Computed values

compound, space group, system, functional, remark, result, experimental value
ordered Hg0.25Cd0.75Se, Pmn21, "Li at the Cd position, 2a site at (0, 0.83, 0.5)", r2SCAN+rVV10 with HSE06 band edges, -, transition level above valence band (0/-1) 0.05 eV; transition level below conduction band (0/-1) 1.09 eV, -
cesium indium bromide (Cs3In2Br9), P63/mmc, -, r2SCAN+rVV10, without LO-TO splitting, highest zone-center phonon frequency 215 cm⁻¹, -
Si64Se, P-43m, -, r2SCAN meta-GGA, has imaginary modes; without LO-TO splitting, highest zone-center phonon frequency 506 cm⁻¹, -
lanthanum nickel manganese oxide (La2NiMnO6), C2/m, -, r2SCAN+U, -, net magnetic moment 0.50 μB per atom, "La2NiMnO6 (P21/c): net moment 0.495 μB/atom (roughly, at 5 K, from the saturation magnetisation, on a polycrystal)"
lanthanum tin arsenide (La3SnAs), Pnma, -, r2SCAN+rVV10, -, formation energy -1.15 eV per atom, -
C2H9GeNO, Pnma, -, r2SCAN+rVV10, -, field gradient Vzz (N) -14.1 ×10²¹ V/m²; field gradient's asymmetry (N) 0.71; quadrupole coupling size (N) 6.99 MHz; highest NQR line (N) 6.49 MHz; field gradient Vzz (Ge) 19.4 ×10²¹ V/m²; field gradient's asymmetry (Ge) 0.06, -
intermetallic Sc2Ni3Pt3, Pmmm, -, r2SCAN meta-GGA, -, mean Bader charge (Sc) 1.63 e; mean Bader charge (Ni) -0.13 e; mean Bader charge (Pt) -0.96 e, -
intermetallic BaMg3Ga, P21/m, -, r2SCAN meta-GGA, -, colour CIELAB (L*) 84; colour CIELAB (a*) 0.00; colour CIELAB (b*) -3; colour CIELAB (C*) 3, -